When largely disordered Al$_{3}$Pb on HfO$_{2}$, with 7 interfacial O atoms per nm² is calculated with r²SCAN with HSE06 band edges (remark: a learned potential made the glass; doubtful), the hole Schottky barrier is 4.381 eV. When CuAg$_{4}$S$_{2}$ (R-3m) is calculated with r2SCAN, the average Bader volume of Cu is 11.4 Å3, the average Bader volume of Ag is 18.0 Å3 and the average Bader volume of S is 22.2 Å3. When SrNiAg (P2$_{1}$/m) is calculated with r2SCAN (remark: the magnetic order is undecided), the maximum on-site magnetic moment is 0.76 μ_B, the magnetic polarization J is 0.10 T, the abs(P(E$_{F}$)) is 22 % and the min(E$_{non}$-FM) − E$_{FM}$ is 0.0 meV per magnetic atom. When the (100) facet of Bi(HSeO$_{3}$)(SeO$_{3}$) (Cmc2$_{1}$) (terminated by 2 O, with BiHSe$_{2}$O$_{2}$ beneath, from the bulk band edges) is calculated with HSE06, the surface ionization potential is 6.89 eV. When Sr2NiAs3 (Fmmm) is calculated with r2SCAN, the 3d-projected electron count per Ni site in the occupied bands is 9.0, the occupied Ni 3d band centre relative to E$_{F}$ is -1.66 eV, the 4s-projected electron count per As site in the occupied bands is 1.7, the occupied As 4s band centre relative to E$_{F}$ is -10.96 eV, the 4p-projected electron count per As site in the occupied bands is 4.0 and the occupied As 4p band centre relative to E$_{F}$ is -2.99 eV. Measurements on Cl (Cmce) at ambient pressure find a highest zone-centre phonon of 539 cm⁻¹ (Raman spectroscopy). When chlorine (Cmce) (pressurized to 6 GPa) is calculated with vdW-DF-cx (remark: without LO-TO splitting), the highest phonon wavenumber at q = 0 (without LO–TO splitting) is 431 cm^-1. We ran r2SCAN on Ag2ZnGeS4 (I-42m) (elements: metals) and found that its lowest E$_{f}$ (antisite pair) is 0.42 eV. We ran r²SCAN+rVV10 on K$_{2}$SiS$_{4}$ (C2/m) and found that its electron eff. mass (13° off the (100) normal) is 0.97 m0, its m$_{e}$* along b is 1.1 m0 and its electron m* at 13° relative to the c axis is 3.3 m0.